{"formula": "B1 RbI", "expt.": "linear thermal expansion coefficient 42 10⁻⁶/K (300 K), Grüneisen parameter 1.5 (expansion), heat capacity 53.18 J/(mol K) (298 K), standard entropy 118 J/(mol K) (cubic, 298 K)", "xc": "PBEsol", "mean linear thermal expansion coefficient at 300 K [10⁻⁶/K]": 41.92, "mean Grüneisen parameter at 300 K": 1.645, "heat capacity at constant pressure at 300 K [J/(mol K)]": 52.62, "entropy at 298.15 K [J/(mol K)]": 118.24}
{"formula": "rock-salt PbTe", "sg": "Fm-3m", "expt.": "linear thermal expansion coefficient 19.8 10⁻⁶/K (300 K), Grüneisen parameter 2.03 (rocksalt, temperature-independent value, diffraction), heat capacity 50.5 J/(mol K) (298 K), standard entropy 110.04 J/(mol K)", "xc": "PET-OMAD-S (machine-learned potential)", "mean linear thermal expansion coefficient at 300 K [10⁻⁶/K]": 25.31, "mean Grüneisen parameter at 300 K": 2.518, "heat capacity at constant pressure at 300 K [J/(mol K)]": 52.22, "entropy at 298.15 K [J/(mol K)]": 111.02}
{"formula": "rhombohedral RuGa", "sg": "R-3m", "xc": "PET-OMAD-S (machine-learned potential)", "mean linear thermal expansion coefficient at 300 K [10⁻⁶/K]": 10.46, "mean Grüneisen parameter at 300 K": 2.212, "heat capacity at constant pressure at 300 K [J/(mol K)]": 48.02, "entropy at 298.15 K [J/(mol K)]": 65.30}
{"formula": "B2 NiAl", "case": "at p = 5 GPa", "expt.": "NiAl (B2 (CsCl type), Pm-3m) at ambient pressure: linear thermal expansion coefficient 15.1 10⁻⁶/K; NiAl (Pm-3m) at ambient pressure: heat capacity 45.9 J/(mol K) (300 K); NiAl (cubic, Pm-3m) at ambient pressure: standard entropy 54.1 J/(mol K) (298 K)", "xc": "PET-OMAD-S (machine-learned potential)", "mean linear thermal expansion coefficient at 300 K [10⁻⁶/K]": 12.36, "mean Grüneisen parameter at 300 K": 2.056, "heat capacity at constant pressure at 300 K [J/(mol K)]": 45.16, "entropy at 298.15 K [J/(mol K)]": 50.14}
{"formula": "monoclinic ScAl3N4", "sg": "Cm", "xc": "PBEsol", "mean linear thermal expansion coefficient at 300 K [10⁻⁶/K]": 3.150, "mean Grüneisen parameter at 300 K": 0.704, "heat capacity at constant pressure at 300 K [J/(mol K)]": 131.12, "entropy at 298.15 K [J/(mol K)]": 98.16}
{"formula": "rock-salt ScAs", "xc": "PBEsol", "mean linear thermal expansion coefficient at 300 K [10⁻⁶/K]": 10.67, "mean Grüneisen parameter at 300 K": 1.531, "heat capacity at constant pressure at 300 K [J/(mol K)]": 47.26, "entropy at 298.15 K [J/(mol K)]": 58.54}
{"formula": "Al3GaSb4", "sg": "P-43m", "xc": "PET-OMAD-S (machine-learned potential)", "mean linear thermal expansion coefficient at 300 K [10⁻⁶/K]": 4.161, "mean Grüneisen parameter at 300 K": 0.468, "heat capacity at constant pressure at 300 K [J/(mol K)]": 184.40, "entropy at 298.15 K [J/(mol K)]": 273.68}
{"formula": "B1 LiF", "expt.": "linear thermal expansion coefficient 33.17 10⁻⁶/K, Grüneisen parameter 1.59, heat capacity 41.6 J/(mol K) (298 K), standard entropy 35.65 J/(mol K) (298.15 K)", "xc": "PET-OMAD-S (machine-learned potential)", "mean linear thermal expansion coefficient at 300 K [10⁻⁶/K]": 33.45, "mean Grüneisen parameter at 300 K": 1.892, "heat capacity at constant pressure at 300 K [J/(mol K)]": 42.94, "entropy at 298.15 K [J/(mol K)]": 35.86}
{"formula": "B2 LuZn", "sg": "Pm-3m", "xc": "PET-OMAD-S (machine-learned potential)", "mean linear thermal expansion coefficient at 300 K [10⁻⁶/K]": 13.86, "mean Grüneisen parameter at 300 K": 1.519, "heat capacity at constant pressure at 300 K [J/(mol K)]": 49.70, "entropy at 298.15 K [J/(mol K)]": 89.10}
{"formula": "cubic Cd4Te3Se", "sg": "P-43m", "xc": "PET-OMAD-S (machine-learned potential)", "mean linear thermal expansion coefficient at 300 K [10⁻⁶/K]": 3.524, "mean Grüneisen parameter at 300 K": 0.366, "heat capacity at constant pressure at 300 K [J/(mol K)]": 194.56, "entropy at 298.15 K [J/(mol K)]": 374.08}
{"formula": "cubic Pt", "sg": "Fm-3m", "expt.": "linear thermal expansion coefficient 9 10⁻⁶/K (at STP), Grüneisen parameter 2.6, heat capacity 25.86 J/(mol K) (fcc, 298 K), standard entropy 10 cal/(mol K) (fcc)", "xc": "PET-OMAD-S (machine-learned potential)", "mean linear thermal expansion coefficient at 300 K [10⁻⁶/K]": 9.466, "mean Grüneisen parameter at 300 K": 2.796, "heat capacity at constant pressure at 300 K [J/(mol K)]": 24.75, "entropy at 298.15 K [J/(mol K)]": 40.45}
{"formula": "Zn4TeS3", "sg": "P-43m", "xc": "PBEsol", "mean linear thermal expansion coefficient at 300 K [10⁻⁶/K]": 7.381, "mean Grüneisen parameter at 300 K": 0.853, "heat capacity at constant pressure at 300 K [J/(mol K)]": 185.28, "entropy at 298.15 K [J/(mol K)]": 260.88}
{"formula": "Li", "sg": "Fm-3m", "expt.": "Li (Im-3m): Grüneisen parameter 0.9 (298 K); Li (bcc, Im-3m): linear thermal expansion coefficient 47 10⁻⁶/K, heat capacity 24.7 J/(mol K) (298 K); Li (cubic, Im-3m): standard entropy 29 J/(mol K)", "xc": "PBE", "mean linear thermal expansion coefficient at 300 K [10⁻⁶/K]": 38.25, "mean Grüneisen parameter at 300 K": 0.852, "heat capacity at constant pressure at 300 K [J/(mol K)]": 23.61, "entropy at 298.15 K [J/(mol K)]": 26.79}
{"formula": "zinc-blende BeSe", "sg": "F-43m", "case": "at p = 4 GPa", "xc": "PBEsol", "mean linear thermal expansion coefficient at 300 K [10⁻⁶/K]": 5.269, "mean Grüneisen parameter at 300 K": 0.764, "heat capacity at constant pressure at 300 K [J/(mol K)]": 38.44, "entropy at 298.15 K [J/(mol K)]": 41.86}
{"formula": "ilmenite-type NaNbO3", "sg": "R-3", "expt.": "NaNbO3 (rhombic, Pbcm): standard entropy 117 J/(mol K) (298 K)", "xc": "PBEsol", "mean linear thermal expansion coefficient at 300 K [10⁻⁶/K]": 14.45, "mean Grüneisen parameter at 300 K": 1.270, "heat capacity at constant pressure at 300 K [J/(mol K)]": 98.30, "entropy at 298.15 K [J/(mol K)]": 100.60}
{"formula": "RuOsAl4", "sg": "Cmmm", "xc": "PET-OMAD-S (machine-learned potential)", "mean linear thermal expansion coefficient at 300 K [10⁻⁶/K]": 8.440, "mean Grüneisen parameter at 300 K": 1.694, "heat capacity at constant pressure at 300 K [J/(mol K)]": 131.70, "entropy at 298.15 K [J/(mol K)]": 139.50}
{"formula": "B2 RuAl", "sg": "Pm-3m", "xc": "PBE", "mean linear thermal expansion coefficient at 300 K [10⁻⁶/K]": 8.499, "mean Grüneisen parameter at 300 K": 1.860, "heat capacity at constant pressure at 300 K [J/(mol K)]": 46.38, "entropy at 298.15 K [J/(mol K)]": 52.70}
{"formula": "cubic Zr3TiC4", "sg": "Pm-3m", "xc": "PBEsol", "mean linear thermal expansion coefficient at 300 K [10⁻⁶/K]": 6.100, "mean Grüneisen parameter at 300 K": 1.707, "heat capacity at constant pressure at 300 K [J/(mol K)]": 150.64, "entropy at 298.15 K [J/(mol K)]": 127.76}
{"formula": "zircon-type LuPO4", "expt.": "linear thermal expansion coefficient 6.44 10⁻⁶/K (zircon, 298 to 1273 K, average over axes, high-temperature XRD), linear thermal expansion coefficient 6 10⁻⁶/K (in the basal plane, 298 to 1273 K, high-temperature powder XRD), linear thermal expansion coefficient 7.2 10⁻⁶/K (along c, 298 to 1273 K, high-temperature powder XRD), heat capacity 99.72 J/(mol K) (298.15 K, fit to adiabatic and drop calorimetry), standard entropy 99.72 J/(mol K) (298.15 K, adiabatic calorimetry)", "xc": "PBEsol", "mean linear thermal expansion coefficient at 300 K [10⁻⁶/K]": 4.527, "thermal expansion coefficient across the c axis at 300 K [10⁻⁶/K]": 4.159, "thermal expansion coefficient along the c axis at 300 K [10⁻⁶/K]": 5.263, "mean Grüneisen parameter at 300 K": 0.858, "heat capacity at constant pressure at 300 K [J/(mol K)]": 100.98, "entropy at 298.15 K [J/(mol K)]": 99.42}
{"formula": "rock-salt ZrN", "case": "at p = 2.5 GPa", "expt.": "ZrN (Fm-3m) at ambient pressure: linear thermal expansion coefficient 7.2 10⁻⁶/K (mean), heat capacity 40.46 J/(mol K) (298.15 K), standard entropy 9.29 cal/(mol K) (S(298.15 K) - S(0 K))", "xc": "PET-OMAD-S (machine-learned potential)", "mean linear thermal expansion coefficient at 300 K [10⁻⁶/K]": 6.402, "mean Grüneisen parameter at 300 K": 1.754, "heat capacity at constant pressure at 300 K [J/(mol K)]": 39.42, "entropy at 298.15 K [J/(mol K)]": 38.00}
{"formula": "rhombohedral YLu2B6", "sg": "R-3m", "xc": "PBEsol", "mean linear thermal expansion coefficient at 300 K [10⁻⁶/K]": 6.006, "mean Grüneisen parameter at 300 K": 1.246, "heat capacity at constant pressure at 300 K [J/(mol K)]": 161.37, "entropy at 298.15 K [J/(mol K)]": 145.89}
{"formula": "zinc-blende GaP", "sg": "F-43m", "expt.": "linear thermal expansion coefficient 4.65 10⁻⁶/K (300 K), Grüneisen parameter 0.76 (high-temperature value, thermal expansion), heat capacity 44.4 J/(mol K) (298 K), standard entropy 52.33 J/(mol K) (298 K)", "xc": "PET-OMAD-S (machine-learned potential)", "mean linear thermal expansion coefficient at 300 K [10⁻⁶/K]": 4.875, "mean Grüneisen parameter at 300 K": 0.634, "heat capacity at constant pressure at 300 K [J/(mol K)]": 44.02, "entropy at 298.15 K [J/(mol K)]": 54.10}
{"formula": "cubic perovskite RbMgF3", "sg": "Pm-3m", "xc": "PBEsol", "mean linear thermal expansion coefficient at 300 K [10⁻⁶/K]": 19.15, "mean Grüneisen parameter at 300 K": 1.550, "heat capacity at constant pressure at 300 K [J/(mol K)]": 112.40, "entropy at 298.15 K [J/(mol K)]": 126.70}
{"formula": "NaCl-type SrTe", "xc": "PBEsol", "mean linear thermal expansion coefficient at 300 K [10⁻⁶/K]": 15.27, "mean Grüneisen parameter at 300 K": 1.454, "heat capacity at constant pressure at 300 K [J/(mol K)]": 49.90, "entropy at 298.15 K [J/(mol K)]": 91.58}